DFT results

We ran r2SCAN on GaCr₂Ge (Cmcm, No. 63) and found that its enthalpy of formation is -0.01 eV per atom.
When ZnMnGe (Cmcm, No. 63) is calculated with r2SCAN, the enthalpy of formation is 0.03 eV per atom.
When Sn₄Cu (P3₁21, No. 152) is calculated with rev-vdW-DF2 (remark: doubtful: it includes the strain energy of another functional's geometry), the enthalpy of formation is 0.02 eV per atom.
When ordered HfTe₀.₇₅Se₀.₇₅S₀.₅ (P3m1, No. 156) is calculated with r2SCAN, the enthalpy of formation is -1.41 eV per atom.
When Au₂SiSe₃ (Cmc2₁, No. 36) is calculated with PBEsol, the enthalpy of formation is -0.14 eV per atom.
We ran PBEsol on TaPt (Pmma) and found that its enthalpy of formation is -0.65 eV per atom.
We ran r2SCAN on AgAuZnGa (F-43m) and found that its enthalpy of formation is -0.07 eV per atom.
When InCuAg₄ (P3m1, No. 156) is calculated with HSE06 (remark: doubtful: it includes the strain energy of another functional's geometry), the enthalpy of formation is 0.07 eV per atom.
We ran r2SCAN on Au₆Ag (P4/mmm, No. 123) and found that its enthalpy of formation is 0.02 eV per atom.
We ran PBEsol on AlB₂N₂Sb (Imm2, No. 44) and found that its enthalpy of formation is -0.39 eV per atom.
We ran r2SCAN on Pu2ZnGa3 (P63/mmc) and found that its enthalpy of formation is -0.49 eV per atom.
Experiment gives EuCl3 (P63/m) a formation enthalpy of -936.7 kJ/mol (powder, average of published experimental values). When EuCl₃ (P2₁/m, No. 11) is calculated with r2SCAN+rVV10, the enthalpy of formation is -2.37 eV per atom.